DFT results

AlPt₃ in Cmmm, #65 | PET-OMat-S (machine-learned potential) | energy of formation: -0.6 eV/atom; vs experiment: AlPt3 (P4/mbm): formation enthalpy = -280 kJ/mol (quoted from the de Boer 1988 and Pretorius 1991 compilations)
B₃Ba₃BrO₉Pb₂ in C222₁, #20 | r²SCAN+rVV10 | net moment: 0.0 μB/atom